formula; symmetry; case; lab value; method; remark; result
Zr6FeZn; C2/m, No. 12; point defect Zn(Zr)⁰ (13-fold site), vs. pure elements, 32 atoms/cell; -; MACE-MPA-0 (machine-learned potential); -; energy of formation 0.16 eV
FePd4; I4/m, No. 87; -; -; r²SCAN + SOC; -; spin-only saturation magnetization μ₀M_s 0.74 T
CuSnTe2; P2/m, No. 10; -; -; r²SCAN+rVV10; -; "Cu 3d orbital occupancy per atom 9.8; centre of gravity of the occupied Cu 3d states with respect to the Fermi energy -2.62 eV; Sn 5s orbital occupancy per atom 1.7; centre of gravity of the occupied Sn 5s states with respect to the Fermi energy -6.67 eV; Sn 5p orbital occupancy per atom 2.1; Te 5s orbital occupancy per atom 1.8"
Mn3C2; R-3c, No. 167; -; -; r²SCAN; -; "average net Bader charge per Mn atom 0.94 e; average net Bader charge per C atom -1.41 e"
HgBeZn2S4; R3m; -; -; GGA-PBEsol; doubtful; "mean electronic dielectric constant ε∞ 6.827; long-wavelength refractive index n∞ averaged over polarisation directions 2.613"
MnNi7; Fm-3m, No. 225; -; -; r²SCAN; -; "density 8.92 g cm⁻³; E_hull (compound itself excluded from the hull) 17 meV/atom; E_coh 4.56 eV per atom; electronic DOS g(EF) 0.92 per eV per atom"
Sr3Bi2Se6; R-3m, No. 166; -2.4% uniaxial deformation along [1-100]; -; HSE06+D3(BJ); -; calculated lowest direct band-gap energy E_dir 1.326 eV
AgBi4F13; I-4, No. 82; holes; -; HSE06 + SOC; The holes are so heavy that they may hop rather than move in bands, which the calculation assumes; "300 K Seebeck coefficient when doped to 1e+18 carriers per cubic centimeter 790 uV/K; 300 K Seebeck coefficient when doped to 1e+19 carriers per cubic centimeter 592 uV/K; 300 K Seebeck coefficient when doped to 1e+20 carriers per cubic centimeter 393 uV/K; 300 K Seebeck coefficient when doped to 1e+21 carriers per cubic centimeter 188 uV/K"
Heusler InLaAg2; -; -; -; HSE; without LO-TO splitting; maximum zone-center phonon frequency (no LO-TO splitting) 134 cm-1
Ta6PtAg; Pm-3, No. 200; -; -; r²SCAN; doubtful; resistivity ρ at 300 K 144.2 μΩ-cm
Sr4SiAs4; P42/nmc; -; -; r²SCAN+rVV10; -; "effective hole mass parallel to the ab plane 0.80 m0; c-axis hole effective mass 3.5 m0"
Ta13W3; Amm2; -; -; r²SCAN; -; "CIE 1976 lightness 73; CIE a* 1; b* coordinate in CIELAB colour space -1; chroma (C*ab) 2"
Bi2Ge3Te6; R-3m; -; -; r²SCAN and r²SCAN+rVV10; has imaginary modes; "high-frequency dielectric constant 39.1; index of refraction (n) 6.26; birefringence magnitude 1.228; normal-incidence reflectance below the band gap 0.525; electronic contribution to the polarizability 73.4 Å³ per formula unit; maximum polar-mode LO frequency ωLO 160 cm-1"
ordered InSe0.25S0.75; Pmn2_1, No. 31; -; -; r²SCAN and r²SCAN+rVV10; -; maximum polar-mode LO frequency ωLO 338 cm-1
Ba3Bi2InO9; P-3m1, No. 164; -; -; r²SCAN; -; "reflectivity (450 nm) 13 %; reflectivity (550 nm) 12 %; reflectivity (633 nm) 10 %; reflectivity (650 nm) 10 %"
Mg2Ir3Sn; Cmmm, No. 65; -; -; r²SCAN; -; "single-crystal elastic constant C44 120 GPa; single-crystal elastic constant C55 113 GPa; single-crystal elastic constant C66 75.9 GPa"
MgPt4Ge2; P4_2/mnm, No. 136; -; -; r²SCAN; -; "interband imaginary permittivity ε″ at 0.5 eV 75; interband imaginary permittivity ε″ at 0.75 eV 50; interband imaginary permittivity ε″ at 1 eV 28; interband imaginary permittivity ε″ at 1.25 eV 20; interband imaginary permittivity ε″ at 1.5 eV 18; interband imaginary permittivity ε″ at 2 eV 19"
RbKNaAs; P6_3mc, No. 186; -; -; PET-OMAD-S (machine-learned potential); -; heat of formation -0.34 eV per atom
Sr2RuCuN; P4/mmm, No. 123; -; -; r²SCAN; -; worst-axis ρ0λ 54.7 ×10⁻¹⁶ Ω m²
Ca2AcNbN4; Pmn2_1, No. 31; -; -; r²SCAN; -; "E above hull 0.0 meV/atom; E_coh 5.55 eV per atom; density 5.17 g cm⁻³; spin-orbit-corrected formation energy per atom -1.389 eV per atom"
KNaZnO2; C2/c, No. 15; -; KNaZnO2 (P21/c): volume = 15.13 Å³/atom (diffraction); MACE-MPA-0 (machine-learned potential); -; atomic volume 15.8 Å3/atom
scheelite-type NaBiW2O8; I-4, No. 82; -; -; PET-OMAD-S (machine-learned potential); -; lowest zone-center optical phonon frequency (negative if imaginary) 56.81 cm-1
Hf2Zr4AgHg; Pmmm, No. 47; -; -; r²SCAN+rVV10; -; "density 10.17 g cm⁻³; E_hull (compound itself excluded from the hull) 74 meV/atom; E_coh 5.24 eV per atom; electronic DOS g(EF) 0.95 per eV per atom"
CsZn4Bi3; P4/mmm; -; -; TASK; -; DOS within ~0.2 eV of EF 0.094 states/eV per atom
ferroelectric orthorhombic ZrO2; -; point defect C(Zr); -; r²SCAN with HSE06 band edges; further charges may be stable; "zero-phonon transition energy for electron capture by the q = +1 defect 4.56 eV; lattice reorganization energy λ (e⁻ capture, initial q = +1) 1.14 eV; average phonon energy for electron capture in charge state +1 60 meV; lower bound on the HR factor for electron capture at charge +1 19.1; classical NMP barrier (e⁻ capture, initial charge state +1) 2.56 eV; emission peak energy for radiative electron capture in charge state +1 3.42 eV"
NASICON Ti2(PO4)3; -; -; -; r²SCAN; -; "volume dependence of the magnetic moment, ∂ln m/∂ln V 0.27; bulk modulus of elasticity 81.6 GPa"
Sc3SbSe2; C2/c, No. 15; -; -; r²SCAN; -; heat of formation -1.57 eV per atom
Mn2CoAs3; R-3m, No. 166; -; -; r²SCAN; -; heat of formation -0.35 eV per atom
LaBi5O9; Cm, No. 8; -; -; r²SCAN+rVV10; -; atomic volume 16.5 Å3/atom
NaCaAsO4; Pnma, No. 62; (110) facet, terminated by 2 O, with AsO beneath, from the bulk band edges; -; HSE; -; surface IP 8.39 eV
Cu2PSe4; I-42m, No. 121; -; -; r²SCAN; -; "interband imaginary permittivity ε″ at 3 eV 3.4; interband imaginary permittivity ε″ at 5 eV 5.3"
K2Hg3Ge2S8; C2; -; -; r²SCAN + SOC; -; "S (undoped, highest-σ direction, 900 K) -620 uV/K; Seebeck coeff. (intrinsic, 2nd most conductive direction, 900 K) -495 uV/K; intrinsic Seebeck coefficient along the least conductive principal axis at 900 K -182 uV/K"